| Crystal | Symmetry | Functional | Result | experimental value |
|---|---|---|---|---|
| Fe | Fm-3m, no. 225 | PET-OMAD-S (machine-learned potential) | mean linear thermal expansivity at 300 K 11.05 10⁻⁶/K; Grüneisen parameter at 300 K 2.604; Cp at 300 K 23.28 J/(mol K); standard entropy at 298.15 K 24.97 J/(mol K) | Fe (Im-3m): linear thermal expansion coefficient 11.7 10⁻⁶/K (ingot iron), heat capacity 25 J/(mol K), standard entropy 27.3 J/(mol K) (298.15 K, evaluated compilation); Fe (phase not stated): Grüneisen parameter 1.65 (thermodynamic gamma) |
| MgGeN2 | I-42d | PET-OMAD-S (machine-learned potential) | mean linear thermal expansivity at 300 K 4.171 10⁻⁶/K; Grüneisen parameter at 300 K 0.766; Cp at 300 K 69.92 J/(mol K); standard entropy at 298.15 K 59.80 J/(mol K) | - |
| TaNb3As4 | C2, no. 5 | PBEsol | mean linear thermal expansivity at 300 K 6.054 10⁻⁶/K; Grüneisen parameter at 300 K 1.472; Cp at 300 K 184.56 J/(mol K); standard entropy at 298.15 K 222.80 J/(mol K) | - |
| Ti2IrRhSb2 | P-4m2, no. 115 | PET-OMAD-S (machine-learned potential) | mean linear thermal expansivity at 300 K 5.468 10⁻⁶/K; Grüneisen parameter at 300 K 1.147; Cp at 300 K 140.94 J/(mol K); standard entropy at 298.15 K 192.90 J/(mol K) | - |
| PbZrO3 | R3c | PBEsol | mean linear thermal expansivity at 300 K 5.022 10⁻⁶/K; Grüneisen parameter at 300 K 0.670; Cp at 300 K 105.35 J/(mol K); standard entropy at 298.15 K 137.30 J/(mol K) | - |
| rock-salt InP | Fm-3m | PBEsol | mean linear thermal expansivity at 300 K 16.20 10⁻⁶/K; Grüneisen parameter at 300 K 2.105; Cp at 300 K 49.72 J/(mol K); standard entropy at 298.15 K 74.20 J/(mol K) | InP (F-43m): Grüneisen parameter 0.6 (high-temperature value, thermal expansion), standard entropy 62.1 J/(mol K) (298.15 K, adiabatic calorimetry); InP (cubic, F-43m): linear thermal expansion coefficient 4.5 10⁻⁶/K; InP (zincblende, F-43m): heat capacity 45.2 J/(mol K) (298 K) |
| ScBiV2O8 | I-4m2 | r2SCAN | mean linear thermal expansivity at 300 K 6.046 10⁻⁶/K; linear thermal expansion coefficient perpendicular to the c axis at 300 K 2.554 10⁻⁶/K; αc at 300 K 13.03 10⁻⁶/K; Grüneisen parameter at 300 K 1.039; Cp at 300 K 227.4 J/(mol K); standard entropy at 298.15 K 253.1 J/(mol K) | - |
| HfZr3H8 | I4/mmm, no. 139 | PET-OMAD-S (machine-learned potential) | mean linear thermal expansivity at 300 K 10.55 10⁻⁶/K; Grüneisen parameter at 300 K 2.279; Cp at 300 K 122.8 J/(mol K); standard entropy at 298.15 K 147.0 J/(mol K) | - |